First-principles data

r²SCAN predicts that Cu2Li2O9S2 [P4_2] has a lattice vibrational free energy at 50 K of 87 meV per atom, a lattice vibrational free energy at 100 K of 85 meV per atom, a lattice vibrational free energy at 200 K of 77 meV per atom, a lattice vibrational free energy at 298 K of 61 meV per atom, a lattice vibrational free energy at 600 K of -17 meV per atom and a lattice vibrational free energy at 1000 K of -174 meV per atom.
r2SCAN+rVV10 with dielectric-dependent hybrid r2SCAN band edges predicts that cubic ZnS(110)/CuAlS2(110), lattice match 3 (remark: this method missed its lab check) has a band offset VBM(ZnS) − VBM(CuAlS2) of -0.95 eV and a band offset CBM(ZnS) − CBM(CuAlS2) of -0.42 eV.
r2SCAN+rVV10 gives Ir(110)/single-layer GaSe an unrelaxed work of adhesion of 1.346 J/m2, a vertical distance between the monolayer and the surface of 2.267 Å and a contact work function of 4.860 eV.
r2SCAN+U predicts that CoLa3NiO8Sr [Pm] has a largest sphere-integrated spin magnetic moment of 1.92 μB.
optB88-vdW predicts that an ultrathin sheet of HfSe4Te [C2/m] (3 layers) has a cleaving energy of 0.38 J/m2.
r²SCAN gives Ni2Np [Fd-3m] a largest sphere-integrated spin magnetic moment of 3.41 μB.
MACE-MPA-0 (machine-learned potential) gives AgAl2Te3I [Cm] a ΔHf of -0.48 eV per atom.
r²SCAN predicts that largely disordered Sr on amorphous Al2O3 with 4.5 O/nm² between them (remark: a learned potential made the glass; this method failed its lab check) has an effective work function of the metal on the dielectric of 3.148 eV.
r²SCAN predicts that Gd2(CN2)3 [R-3c] has an electron density-of-states effective mass of 43 m_0, a NC (300 K) of 7.1e+21 cm^-3, an E(next same-spin CB) − E(lowest CB) of 0.00 eV, a hole mass of 3.1 m_0, a m*_DOS,h of 9.4 m_0 and a valence band effective density of states Nv at 300 K of 7.2e+20 cm^-3.
MS-B86bl gives the AlSiTa(0001) surface [P3_212] (13.5 Å film) a DOS within ~0.2 eV of EF of 0.485 states/eV per atom.
r2SCAN+rVV10 gives Cs2Pm2S6Zr [C2/m] a ΔHf of -2.06 eV per atom.
r2SCAN+U gives CrF6NiRb [P312] a shortest Cr–F bond length of 1.92 Å, a shortest Ni–F bond length of 2.02 Å and a shortest Rb–F bond length of 2.79 Å.
r2SCAN+rVV10 gives amorphous Si65Ca19B16 oxynitride with 38% N (remark: a learned potential made the glass) a longitudinal sound velocity of 6.96 km s⁻¹ and a transverse sound velocity vt of 3.88 km s⁻¹.
MEAM (force field) predicts that Co2FeNi [I-4m2] (remark: without LO-TO splitting) has a highest optical phonon frequency at Γ of 289 1/cm.
r²SCAN predicts that barium metaantimonate [P-31m] has a volume of 15.8 Å^3/atom. In the lab, it shows a volume of 15.59 Å³/atom (294 K, diffraction).
HSE12s predicts that a Zr-for-Ti substitution in TiW7 [P-4m2] (1 in 4) has a DOS within ~0.4 eV of EF of 0.534 states/eV per atom.
PET-OMat-S (machine-learned potential) predicts that LuFCl2 [C2/c] (at 16 GPa) has a volume of 16.4 Å^3/atom.
r²SCAN gives AlB2Sc2 [Cmmm] a shear modulus of elasticity of 119 GPa and a tensile modulus of 273 GPa.
r2SCAN+rVV10 gives zirconium triselenide [P2_1/m] an RMS atomic displacement (Zr, a axis, 298 K) of 0.092 Å, a b-axis RMS displacement of Zr at 298 K of 0.072 Å, an rms displacement of Zr along c at 298 K of 0.090 Å, an RMS atomic displacement (Se, a axis, 298 K) of 0.097 Å, a b-axis RMS displacement of Se at 298 K of 0.102 Å and an rms displacement of Se along c at 298 K of 0.110 Å.
r2SCAN with HSE06 band edges predicts that a Eu-for-Al substitution in Al7BN8 [Cm] (site 4b at 0.34 0.24 0.17) has an E(+/2+) - E_VBM of 0.43 eV, an E_CBM - E(+/2+) of 4.66 eV, an E(0/+) - E_VBM of 1.46 eV and an E_CBM - E(0/+) of 3.63 eV.
r2SCAN+U predicts that BaLaMnSnO6 [Cm] has an average QTAIM charge of Ba of 1.56 e, an average QTAIM charge of La of 2.16 e, an average QTAIM charge of Mn of 1.84 e, an average QTAIM charge of Sn of 2.52 e and an average QTAIM charge of O of -1.35 e.
r²SCAN predicts that a 4H-SiC channel with an a-Si0.7Lu0.3O1.85 dielectric (remark: a learned potential made the glass) has a density of the dielectric of 4.158 g/cm3 and an electronic contribution to the insulator's dielectric constant of 2.543.
r2SCAN+rVV10 predicts that AsHNaRb [P3m1] has a volume of 25.9 Å^3/atom.
r²SCAN gives ZrNb2As [Cmcm] an unscreened Drude plasma energy of 3.69 eV, a minimum unscreened plasma energy over polarizations of 3.53 eV, a first (lowest) plasmon energy of 19.63 eV, a fraction of incident sunlight absorbed by an opaque specimen of 45 %, a luminous transmittance of a 10 nm thick film of 20 % and a hyperbolic bandwidth of 0.00 eV.
r2SCAN+rVV10 predicts that niobium(IV) selenide [P6_3mc] has an average Bader volume of Nb of 13.9 Å³ and an average Bader volume of Se of 26.6 Å³.
r²SCAN predicts that Ge3Bi6SbAs2 [C2/m] has an average Ge-site bond length (6 nearest neighbors) of 2.981 Å.
r2SCAN+SOC predicts that n-type carriers in scandium sesquiselenide [R-3] (remark: The undoped crystal's own electrons and holes change the coefficient by 10 μV/K or more up to 10¹⁸ per cm³ at 900 K, and the second set's often at heavier doping and lower temperature too. Those values hang on the gap, and on giving electrons and holes the same relaxation time. r2SCAN usually makes a gap too narrow. HSE06 gives these bands a gap of 1.68 eV) has a Seebeck coefficient S at T = 300 K and doping concentration 1e+18 cm⁻³ of -688 μV K⁻¹, a Seebeck coefficient S at T = 300 K and doping concentration 1e+19 cm⁻³ of -489 μV K⁻¹, a Seebeck coefficient S at T = 300 K and doping concentration 1e+20 cm⁻³ of -290 μV K⁻¹ and a Seebeck coefficient S at T = 300 K and doping concentration 1e+21 cm⁻³ of -91 μV K⁻¹.
r²SCAN predicts that MgO4ZnZr [Imma] has a main component Vzz of the EFG tensor at Mg of 0.69 ×10²¹ V/m², an asymmetry parameter of the electric field gradient at Mg of 0.32, a Mg quadrupolar coupling constant CQ (absolute value) of 3.30 MHz, a highest ν_NQR(Mg) of 0.970 MHz, a main component Vzz of the EFG tensor at Zn of -2.56 ×10²¹ V/m² and an asymmetry parameter of the electric field gradient at Zn of 0.69.
r²SCAN gives CuO8S2Zn [C2/m] a separation of the two highest valence bands in the VBM spin channel of 0.35 eV.
HSE predicts that F-43m InP(110) on P-4m2 AlGaAs2(112) [zincblende (110)], fit 2 (remark: not checked against measurements) has a band offset VBM(InP) − VBM(AlGaAs2) of -0.13 eV and a band offset CBM(InP) − CBM(AlGaAs2) of -0.50 eV.
r²SCAN predicts that amorphous Al–Si–Ta–O (21.5 at.% Al, 8.3 at.% Si, 6.1 at.% Ta and 64.1 at.% O) (remark: a learned potential made the glass) has a static k value of 8.312.
r2SCAN+rVV10 with HSE06 band edges gives antisite Sn on the Zn sublattice in Se4SnZn2 [I-4] (site 2c at 0 0.5 0.25, in the growth that favours it most) a formation energy (charge +2, Fermi level at VBM) of -0.93 eV and a formation energy (charge 0, Fermi level at VBM) of 1.39 eV.